Formula; Symmetry; System; Functional; Remark; Top optical phonon [cm-1]; lab value
monoclinic RbK2TlBr4; P2/m, #10; ε_biax = +1.2% in the (001) plane; DFT-PBEsol; without LO-TO splitting; 125; -
orthorhombic Y4CuAuZn2; Pmm2, #25; -; MACE-MPA-0 (machine-learned potential); without LO-TO splitting; 145; -
trigonal TiW2O8; P-3m1, #164; cell parameters taken from HfW2O8; r2SCAN+D3(BJ); without LO-TO splitting; 1014; -
tetragonal ordered Cd0.2Hg0.4Zn0.4Se; I-4m2, #119; -; DFT-PBEsol; without LO-TO splitting; 211; -
tetragonal FePt2Ga; I4/mmm, #139; -; DFT-PBEsol; without LO-TO splitting; 227; -
HfMo2Sn; P21/m; -; PET-OMat-S (machine-learned potential); without LO-TO splitting; 255; -
tetragonal LiBiTi2O6; P4mm, #99; -; PBE0; without LO-TO splitting; 853; -
trigonal ScInSnF6; P3m1, #156; -; r2SCAN+rVV10; without LO-TO splitting; 518; -
orthorhombic Rb4AuI3; Cmmm, #65; -; r2SCAN+D4; without LO-TO splitting; 92; -
Y3Fe5O12; Ia-3d; -; r2SCAN+U; without LO-TO splitting; 732; highest zone-centre phonon 739 cm⁻¹ (single crystal, polarised Raman scattering)
monoclinic Pt2Ag5; C2/m, #12; -; EAM (force field); without LO-TO splitting; 185; -
BaIr2P2; I4/mmm; -; DFT-r2SCAN; without LO-TO splitting; 433; -
monoclinic SrBa2PbTeSe3; Pm, #6; -; optB88-vdW; without LO-TO splitting; 145; -
trigonal Al3N2P; P31m, #157; -; DFT-PBEsol; without LO-TO splitting; 710; -
hexagonal NaBeBi; P63/mmc, #194; -; PET-OMat-S+D3(BJ) (machine-learned potential); without LO-TO splitting; 493; -
BaWF6; C2/m; -; r2SCAN+U; "has imaginary modes; without LO-TO splitting"; 628; -
triclinic SrB2ZrS3O3; P1, #1; -; DFT-r2SCAN; without LO-TO splitting; 1237; -
orthorhombic BaInCuTe2Se; Cmc21, #36; -; PET-OMat-S (machine-learned potential); without LO-TO splitting; 162; -
monoclinic Sn6Se5S; C2/m, #12; -; r2SCAN+rVV10; "has imaginary modes; without LO-TO splitting"; 160; -
tetragonal AuHg2InTe4; I-42m, #121; -; PET-OMAD-S (machine-learned potential); without LO-TO splitting; 157; -
trigonal Mg2Zn4S5Se; P3m1, #156; -; DFT-PBEsol; without LO-TO splitting; 406; -
orthorhombic BaMo2O5(SeO3)2; Cmc21, #36; -; DFT-r2SCAN; without LO-TO splitting; 969; -
tetragonal Ti4IrAg; P4/mmm, #123; under an applied pressure of 8 GPa; DFT-HSE06; without LO-TO splitting; 386; -
cubic AgNi; Pm-3m, #221; -; PET-OMat-S (machine-learned potential); without LO-TO splitting; 210; -